First-principles data

* R-3m CuGaO2(01-12) on Fm-3m PbSe(100): r2SCAN+rVV10 work of interfacial separation 0.700 J m-2, shortest interatomic distance across the interface 2.69 Å, interface dipole Δ 0.572 eV
* MgC2 in P6/mmm, at the lattice parameters of MgB2: r2SCAN meta-GGA avg. NN distance r_NN 2.012 Å, mean C-site bond distance (CN = 3) 1.770 Å
* Nb3Te4 in P63/m: WC density of electronic states g(E) within roughly 0.4 eV on either side of the Fermi level 0.490 states/eV per atom
* Si0.09375Ge0.90625/Ge0.875Sn0.125 on Ge(001): HSE06 + SOC conduction-band edge of Ge0.875Sn0.125 above that of Si0.09375Ge0.90625 -0.0810 eV, valence-band edge of Si0.09375Ge0.90625 above that of Ge0.875Sn0.125 -0.312 eV, calculated E_g(Si0.09375Ge0.90625) 0.776 eV
* IrGa3 in P4_2/mnm: r2SCAN meta-GGA enthalpy of formation -0.38 eV per atom; vs experiment: formation enthalpy -165 kJ/mol, or -0.427 eV/atom (298 K, direct synthesis calorimetry)
* NH4TlCl4 in I41/a: r2SCAN+rVV10 per-atom electron population of the occupied Tl(6s) states 1.0, occupied Tl 6s band center relative to the valence band maximum -5.67 eV, per-atom electron population of the occupied Tl(6p) states 0.8, occupied Tl 6p band center relative to the valence band maximum -1.93 eV, per-atom electron population of the occupied N(2p) states 4.2, occupied N 2p band center relative to the valence band maximum -6.92 eV
* Ta5AlGe2 in I4/mcm: r2SCAN meta-GGA N(E_F) 0.18 per eV per atom
* ThOBr in R-3m: r2SCAN+rVV10 number of electrons outside the atoms per formula unit 0.09